Simulation summary

compound, space group, system, functional, result, expt.
SrYAuSe3, "P21/m, #11", -, HSE06, computed energy gap 0.9 eV, -
Ni3Cu2Zn3, "Immm, #71", -, r2SCAN, computed energy gap 0.0 eV, -
La2Au3ZnSn4, "P-4m2, #115", -, r2SCAN, spectral reflectance R(λ) at 450 nm 57 %; spectral reflectance R(λ) at 550 nm 56 %; spectral reflectance R(λ) at 633 nm 57 %; spectral reflectance R(λ) at 650 nm 57 %, -
Si(110) covered by Y, -, -, r2SCAN, interfacial energy -2.94 J m⁻², -
monoclinic PdSe2, -, -, HSE06, computed energy gap 0.7 eV, "PdSe2 (layered pentagonal, Pbca): band gap = 0.5 eV (optical transmission and reflection)"
VFe4Sn, F-43m, -, r2SCAN with spin–orbit coupling, orbital contribution to the V magnetic moment with spins oriented along the a axis -0.029 μB; orbital contribution to the Fe magnetic moment with spins oriented along the a axis 0.043 μB; orbital contribution to the Sn magnetic moment with spins oriented along the a axis -0.003 μB, -
CdScInCl6, P312, -, r2SCAN+rVV10, VB1–VB2 splitting 1.57 eV, -
Al5P3Se3, "Cm, #8", -, HSE06, formation energy from the elements -0.8 eV/atom, -
TiRu2, Fd-3m, on the lattice of TiCo2, WC, density of states within about 0.2 eV of the Fermi energy 0.956 states/eV per atom, -
Ca2CuAu4Ga3, "P-4m2, #115", -, r2SCAN, spectral reflectance R(λ) at 450 nm 62 %; spectral reflectance R(λ) at 550 nm 68 %; spectral reflectance R(λ) at 633 nm 71 %; spectral reflectance R(λ) at 650 nm 71 %, -
Li2Mg3H8, "Cmce, #64", -, r2SCAN, hole eff. mass (b direction) 1.1 m0; hole effective mass along [001] 1.8 m0; effective mass of holes in the a direction 2.6 m0, -
"KAs(001) on FeF2(110), fit 3", -, -, r2SCAN+rVV10, ideal work of separation (W_sep) 0.768 J m⁻²; shortest nearest-neighbour distance across the interface 2.45 Å; interface dipole barrier -2.56 eV, -
IrSnTe, "P21/c, #14", "-4.5% biaxial strain in the (001) plane, other dimensions held", PBEsol, lowest zone-center optical phonon frequency (negative if imaginary) 68.12 cm^-1, -
SmNi2Ge2, I4/mmm, -, r2SCAN, (ρλ)_max (worst transport axis) 12.7 ×10⁻¹⁶ Ω m², -
BiSO3F, "P21/m, #11", "(010) surface, 10.6 Å film", HSE06, E_vac − E_VBM 7.1 eV, -
Ni7Ga2Ge2, "P-6m2, #187", -, r2SCAN, Drude plasma frequency 4.81 eV; √⟨v_F²⟩ 5.31 ×10⁵ m/s; electrical resistivity times electron MFP 11.8 ×10⁻¹⁶ Ω m²; minimum plasma frequency 2.02 eV; maximum plasma frequency 5.71 eV; ρ × λ (best axis) 8.36 ×10⁻¹⁶ Ω m², -